Experimental results

compound & method & conventional cell volume [Å³] \\
\hline
Ba2AlInO5 (P63/mmc, 36 atoms per cell, diffraction) & experiment & 568 \\
Ba3SiO (orthorhombic inverse perovskite, Pnma, 20 atoms per cell, ceramic, 300 K, powder XRD) & experiment & 612.2 \\
TaN (P-6m2, Z = 1, powder XRD refinement) & experiment & 21.49 \\
Gd3B3N6 (rhombohedral, R-3c, hexagonal axes, Z = 6, X-ray diffraction) & experiment & 830.5 \\
NaCrO2 (α-NaFeO2 type, R-3m, hexagonal axes, Z = 3) & experiment & 121.6 \\
Na3SiTe3 (P21/c, 28 atoms per cell, diffraction) & experiment & 864.5 \\
Sb (Fm-3m, 4 atoms per cell, diffraction) & experiment & 97.97 \\
TiNiO3 (R-3, hexagonal axes, Z = 6, diffraction) & experiment & 304.5 \\
Zn4B6O13 (I-43m, Z = 2, 200 K, diffraction) & experiment & 417.5 \\
Cu3WO6 (Pa-3, Z = 8) & experiment & 940.3 \\
Ag2HgGeS4 (Pmn21, 16 atoms per cell) & experiment & 363.5 \\
Cs2O (anti-CdCl2 type, R-3m, hexagonal axes, 9 atoms per cell) & experiment & 296.7 \\
YB4 (UB4 type, P4/mbm, Z = 4) & experiment & 204.8 \\
Yb3Fe5O12 (garnet, Ia-3d, 160 atoms per cell, X-ray diffraction) & experiment & 1862 \\
Cu2Sb (P4/nmm, 6 atoms per cell, diffraction) & experiment & 97.07 \\
Nb3Ni3C (eta (filled Ti2Ni type), Fd-3m, 112 atoms per cell) & experiment & 1601 \\
CrNiAs (P-62m, 9 atoms per cell, diffraction) & experiment & 117.8 \\
Sr5B3BrO9 (C2221, 72 atoms per cell, diffraction) & experiment & 1059 \\
Ca (ccp, Fm-3m, 4 atoms per cell, 298 K) & experiment & 174.5 \\
MnS (γ, B4, P63mc, Z = 2) & experiment & 89.2 \\
Ba17Yb16Zn8Pt4O57 (I4/m, 204 atoms per cell, diffraction) & experiment & 2931 \\
Ca3SiO5 (R, R3m, hexagonal axes, 81 atoms per cell, single crystal, 1473 K, single-crystal X-ray diffraction) & experiment & 1128 \\
MoSe2 (R3m, hexagonal axes, Z = 3, powder) & experiment & 182 \\
UB2 (AlB2 type, P6/mmm, 3 atoms per cell) & experiment & 33.85 \\